Reported measurements

composition & method & cell volume V \\
\hline
C6H10O3 (C2/c, 152 atoms per cell, 293 K, diffraction) & experiment & 1304 Å³, or 8.58 Å³ per atom \\
CsAl3Se8O21 (P-62c, Z = 2, 293 K, diffraction) & experiment & 971.3 Å³, or 14.72 Å³ per atom \\
CdS (greenockite (wurtzite), P63mc, Z = 2) & experiment & 100.4 Å³, or 25.09 Å³ per atom \\
C3H8ON2F (P1, Z = 4, 293 K, diffraction) & experiment & 489.2 Å³, or 8.15 Å³ per atom \\
BaFZnAs (tetragonal ZrCuSiAs-type, P4/nmm, Z = 2, 300 K, powder XRD) & experiment & 171.1 Å³, or 21.39 Å³ per atom \\
CeB2C2 (tetragonal, P4/mbm, Z = 2, 300 K, neutron powder diffraction) & experiment & 112.5 Å³, or 11.25 Å³ per atom \\
Cd4As2I3 (Pa-3, Z = 8, diffraction) & experiment & 2193 Å³, or 30.46 Å³ per atom \\
NiAs (hexagonal NiAs-type, P63/mmc, 4 atoms per cell, 300 K, powder XRD) & experiment & 57.06 Å³, or 14.27 Å³ per atom \\
Sr4GaN3O (Pbca, 72 atoms per cell, 150 K, diffraction) & experiment & 1333 Å³, or 18.52 Å³ per atom \\
Fe2B (tetragonal I4/mcm, I4/mcm, 12 atoms per cell, 0 K) & experiment & 110.9 Å³, or 9.24 Å³ per atom \\
GdCrO4 (I41/amd, 24 atoms per cell, diffraction) & experiment & 327.7 Å³, or 13.66 Å³ per atom \\
NiSi3P4 (I-42m, 16 atoms per cell) & experiment & 275.6 Å³, or 17.22 Å³ per atom \\
Cs2SnCl6 (Fm-3m, 36 atoms per cell, powder, diffraction) & experiment & 1110 Å³, or 30.84 Å³ per atom \\
Tl2Ba2CaCu2O8 (Tl2212, I4/mmm, 30 atoms per cell, oxygen content 8+δ) & experiment & 435.1 Å³, or 14.50 Å³ per atom \\
Yb4Rh7Sb6 (Im-3m, Z = 2, single crystal, single-crystal X-ray diffraction) & experiment & 649.2 Å³, or 19.10 Å³ per atom \\
C2SN2 (Pbca, 40 atoms per cell, diffraction) & experiment & 755.1 Å³, or 18.88 Å³ per atom \\
Ti2Na(PO4)3 (rhombohedral, R-3c, hexagonal axes, Z = 6) & experiment & 1360 Å³, or 12.59 Å³ per atom \\
Y2C3 (Pu2C3 type, I-43d, 40 atoms per cell, polycrystal, 298 K, powder X-ray diffraction) & experiment & 551 Å³, or 13.77 Å³ per atom \\
CaSe (Fm-3m, 8 atoms per cell, host lattice for dilute Eu2+ doping) & experiment & 206.4 Å³, or 25.80 Å³ per atom \\
YBi2IO4 (P4/mmm, Z = 1, diffraction) & experiment & 145.1 Å³, or 18.14 Å³ per atom \\
Mn3SnN (Pm-3m, 5 atoms per cell, 295 K) & experiment & 66.85 Å³, or 13.37 Å³ per atom \\
Fe2BP3O12 (P63/m, 36 atoms per cell, 293 K, diffraction) & experiment & 414.6 Å³, or 11.52 Å³ per atom \\
Mn2Ti4O (Fe3W3C type (eta-carbide), Fd-3m, 112 atoms per cell) & experiment & 1435 Å³, or 12.81 Å³ per atom \\
ErNi4In (MgCu4Sn type, F-43m, 24 atoms per cell) & experiment & 342.4 Å³, or 14.27 Å³ per atom \\